Y<sub>8</sub>Cu<sub>4</sub>MnFe<sub>3</sub>O<sub>20</sub> [Pm]; r²SCAN+U; average volume per atom: 13.8 Å³/atom
Na<sub>4</sub>Sn<sub>2</sub>Si<sub>3</sub>O<sub>12</sub> [R-3c]; HSE06; computed minimum vertical gap between the valence and conduction bands: 5.22 eV; computed E<sub>gap</sub> with SO coupling: 5.22 eV; computed minimum direct band gap with spin-orbit coupling: 5.22 eV
C12H28Br12Cu6N4Pb [R-3]; r²SCAN+rVV10; enthalpy of formation: -0.29 eV per atom
Mg<sub>2</sub>GaVO<sub>6</sub> [R3]; r2SCAN; bulk modulus B: 104 GPa
CaVO<sub>3</sub> (010) [P-1], O termination above VO, from the bulk band edges; r²SCAN+U; surface ionization energy: 6.21 eV
FeNi3 [Imm2]; r2SCAN; reflectivity for light of wavelength 450 nm: 61 %; reflectivity for light of wavelength 550 nm: 65 %; reflectivity for light of wavelength 633 nm: 66 %; reflectivity for light of wavelength 650 nm: 66 %
ferberite (ferrous tungstate); RPBE; enthalpy of formation: -1.63 eV per atom; vs lab value: formation enthalpy = -1155 kJ/mol, or -1.995 eV/atom (powder, 298.15 K)
tetragonal MoSi<sub>2</sub>(001) on cubic ScF<sub>3</sub>(110); r²SCAN+rVV10; minimum atom–atom distance between film and substrate: 1.63 Å; dipole potential step across the interface: -1.28 eV
Cu<sub>3</sub>Si (tricopper silicide) [Cmmm]; r2SCAN; stiffness matrix element C<sub>44</sub>: 73.7 GPa; stiffness matrix element C<sub>55</sub>: 47.1 GPa; stiffness matrix element C<sub>66</sub>: 92.1 GPa
Au<sub>2</sub>Ge<sub>3</sub> [P6<sub>3</sub>/mmc]; r2SCAN; average volume per atom: 20.0 Å³/atom
BaVAg<sub>6</sub> [P4/nmm]; r2SCAN; ρ<sub>calc</sub>: 8.11 g/cm³; energy above the lowest-energy combination of other phases: 69 meV atom⁻¹; cohesive energy: 3.05 eV per atom; DOS at E<sub>F</sub>: 0.40 per eV per atom
Zn<sub>2</sub>GaO<sub>2</sub>N [P6<sub>3</sub>mc]; HSE06; average volume per atom: 11.7 Å³/atom